DFT results

r²SCAN+U run on Co2TeO6 (P4_2/mnm, No. 136) finished: volume = 9.6 A^3/atom
DFT (r2SCAN) run on TlScGd (P6_3/mmc, No. 194) finished: net magnetization = 2.68 μB per atom
DFT (r2SCAN) run on ZnO (F-43m), +2% biaxial strain in the (001) plane finished: mh* (harmonic average over directions) = 0.480 m0, strain energy = 2.880 meV per atom, mean in-plane stress σ∥ (positive = tensile) = 1.798 GPa; vs experiment: unstrained ZnO (wurtzite, P63mc): hole mass = 0.59 m_e (single value)
DFT (r2SCAN) run on ordered VGa0.5Al2.5 (P-4m2, No. 115) finished: current spin polarisation (positive for majority spin) = 0.0 %, minimum plasma energy ħω_p over all directions = 0.94 eV, free-carrier plasma frequency along the direction where it is highest = 1.36 eV, ρλ product = 90.2 10⁻¹⁶ Ω m², ρλ along the best axis = 55.5 10⁻¹⁶ Ω m², resistivity times electron mean free path along the axis where the product is largest = 131.2 10⁻¹⁶ Ω m²
DFT (PBEsol) run on Ni2LaSi2 (I4/mmm, No. 139) finished: C33 = 183.9 GPa, C44 = 71.29 GPa, ν_VRH = 0.295, speed of sound (longitudinal, polycrystalline) = 5.748 km/s, transverse wave speed cT in a polycrystalline solid = 3.101 km/s, Debye temperature derived from elastic moduli = 410.0 K
DFT (PBEsol) run on TaTiCN(11-20) surface (R3m, No. 160), 6.1-Å-thick slab finished: surface energy σ = 3.29 J m-2
DFT (r2SCAN) run on calcite-type CdCO3 finished: volume = 11.5 A^3/atom; vs experiment: volume = 11.39 Å³/atom (diffraction)
DFT-LDA run on BaSeCl6 (R-3m) finished: attenuation length at a wavelength of 30.4 nm from time-dependent DFT = 152.7 nm, attenuation length at a wavelength of 58.4 nm from time-dependent DFT = 8.0 nm, R(30.4 nm) from TDDFT = 0.47 %, R(58.4 nm) from TDDFT = 14.6 %, ratio of the absorption depth at 30.4 nm to that at 58.4 nm = 19.0
hybrid DFT (HSE06) run on AlMn2RbO6 (Cmcm, No. 63) finished: calculated smallest direct gap = 4.23 eV
DFT-LDA run on LaSe (Fm-3m, No. 225), cell parameters taken from LaSb finished: bulk modulus = 28 GPa
r²SCAN+U run on V4BaO9 (P2/c, No. 13) finished: calculated bandgap energy = 1.07 eV
HSE06+D3 run on SnNH3F2 (Cm, No. 8) finished: formation energy = -1.23 eV per atom